First-principles data

crystal  space group  system  experiment  theory  result
RbAg2Br6  C2/m  -  -  r²SCAN+rVV10  real part of the relative permittivity at 633 nm 1.6; imaginary relative permittivity (2nk) at 633 nm 1.7
Ni2Cu3  #71  -  -  MACE-MPA-0 (machine-learned potential)  volume 11 Å^3/atom
high-temperature yttrium tetrahydroborate  -  Si incorporated on the B sublattice  -  r²SCAN with HSE06 band edges  number of unpaired electrons (q = +1) 0.00; number of unpaired electrons (q = 0) 1; number of unpaired electrons (q = -1) 0.00
NiPdCuGa  #216  -  -  r²SCAN  real part of the relative permittivity at 633 nm -3.7; imaginary relative permittivity (2nk) at 633 nm 15
HfZn3Ga3  #166  -  -  r²SCAN  calculated density 7.82 g/cm^3; formation energy with respect to competing phases 47 meV atom⁻¹; E_coh 2.95 eV per atom; density of states at the Fermi energy 0.27 per eV per atom
CaTi2O4  #88  -  -  r²SCANh  magnetization M 0.0 μB per atom
NiPd2F9  #150  -  -  r²SCAN+U  magnetization M 0.1 μB per atom
Zr3O2  #167  -  -  r²SCAN  avg. Bader charge (Zr) 0.98 e; avg. Bader charge (O) -1.48 e
chalcopyrite copper gallium ditelluride  -  -  -  HSE06 with spin–orbit coupling  thermoelectric power of the undoped crystal at 600 K with density-of-states scattering -742 μV K⁻¹; thermoelectric power of the undoped crystal at 900 K with density-of-states scattering -337 μV K⁻¹
CaLaAgTe3  #11  Y incorporated on the Ca sublattice, at the chemical potential limit most favorable to the defect  -  r²SCAN+rVV10 with HSE06 band edges  formation energy in the +1 charge state with the Fermi level at the valence band maximum -0.80 eV; formation energy in the 0 charge state with the Fermi level at the valence band maximum 0.43 eV
Al2GeS  I-42d  electrons  -  r²SCAN with spin–orbit coupling  maximum PF/τ at 300 K with a Seebeck coefficient of at least 100 μV/K in magnitude 5.0 ×10¹⁰ W/(m K² s); maximum PF/τ at 600 K with a Seebeck coefficient of at least 100 μV/K in magnitude 18 ×10¹⁰ W/(m K² s)
BaPdZn  #198  -  -  r²SCAN  Ba 5d projected DOS at the Fermi level (states/eV per Ba atom) 0.87; Pd 4d projected DOS at the Fermi level (states/eV per Pd atom) 0.16; Zn 3d projected DOS at the Fermi level (states/eV per Zn atom) 0.010
Cs2Ag2SrBr6  #12  -  -  r²SCAN+rVV10 shifted to the HSE06 gap  long-wavelength limit of the optical refractive index n_∞ 1.77; high-frequency relative permittivity 3.15; n at 589 nm 1.81; optical birefringence (λ → ∞) 0.063; optical birefringence at 589 nm 0.070; Abbe number (ν_d) 28
Fe2NiP  I-4  -  -  r²SCAN  max. atomic moment 2.71 Bohr magnetons; saturation magnetisation μ_0M_s 1.26 T; magnitude of the spin polarisation of the Fermi-level density of states 48 %; energy gain of the FM state over the most stable alternative spin configuration 31 meV per magnetic atom
Sn6PTe3S2  #12  -  -  r²SCAN+rVV10  ρλ along the worst axis 29.1 ×10⁻¹⁶ Ω m²
TmNiO3  Pnma  -  -  r²SCAN+U  mean Tm Bader volume 11.5 Å³; mean Ni Bader volume 7.3 Å³; mean O Bader volume 10.9 Å³
Sc4GeN2S  #187  -  -  r²SCAN  C_abs/V of a small sphere in water (400–700 nm) 23 μm²/μm³; C_abs/V of a small sphere in water (700–1350 nm) 5.5 μm²/μm³
stannite Cu2CdGeSe4  I-42m  -  band gap = 1.2 eV (tetragonal stannite, single crystal, 300 K, optical absorption)  HSE  calculated energy gap 0.9 eV
hexagonal boron nitride  -  Sb incorporated on the B sublattice, at the chemical potential limit most favorable to the defect  -  r²SCAN+rVV10 with HSE06 band edges  formation energy in the +2 charge state with the Fermi level at the valence band maximum 3.93 eV; formation energy in the +1 charge state with the Fermi level at the valence band maximum 4.08 eV; formation energy in the 0 charge state with the Fermi level at the valence band maximum 4.78 eV; formation energy in the -1 charge state with the Fermi level at the valence band maximum 9.76 eV; formation energy in the -2 charge state with the Fermi level at the valence band maximum 14.41 eV
LaAu5S4  #2  -  -  r²SCAN with spin–orbit coupling  spin splitting ΔE_VB 0.00 meV; coefficient α of the SOC-induced valence-band spin splitting 0.00 eV Å; spin-orbit-induced spin splitting in the conduction band 0.00 meV; conduction-band spin-splitting coefficient α 0.00 eV Å
Ti5Ge  #63  -  -  r²SCAN  volume 17 Å^3/atom
LiHf2VF11  #12  -  -  HSE  calculated smallest valence-to-conduction band separation at the same k-point 3.87 eV; calculated band gap in the presence of spin-orbit coupling 3.84 eV
CuMnCrO4(110) surface  #74  terminated by MnCrO2 over 2 O, from the bulk band edges  -  HSE  surface IP 5.5 eV
Ho5O4(TeO3)2Cl3  C2/m  -  -  r²SCAN shifted to the HSE06 gap  long-wavelength limit of the optical refractive index n_∞ 1.96; high-frequency relative permittivity 3.82; n at 589 nm 2.00; optical birefringence (λ → ∞) 0.088; optical birefringence at 589 nm 0.097; Abbe number (ν_d) 34